First-principles data

* monoclinic Na4NpO4 in C2/m: HSE06 calculated band gap 1.99 eV
* monoclinic PbIn2I2Br2 in C2/m: HSE06 calculated band gap 1.95 eV
* monoclinic KTlSe in P2_1/m: HSE06 calculated band gap 2.00 eV
* hexagonal PbTe in P6_3/mmc, ε_biax = +2.4% in the (11-20) plane: HSE06 calculated band gap 0.45 eV; vs measured: unstrained PbTe (phase not stated): band gap 0.31 eV (298 K, direct, at L point)
* orthorhombic W3Fe in Cmmm: r2SCAN calculated band gap 0.00 eV
* BiNOF6 in Pa-3: HSE06 calculated band gap 4.97 eV
* KEuW2O8 in C2/c: HSE06 calculated band gap 3.48 eV
* rhombohedral CrSe2 in R-3m: HSE06 calculated band gap 0.00 eV; vs measured: CrSe2 (1H (trigonal prismatic) monolayer, P63/mmc): band gap 0.75 eV (monolayer, film, nanostructure, scanning tunneling spectroscopy)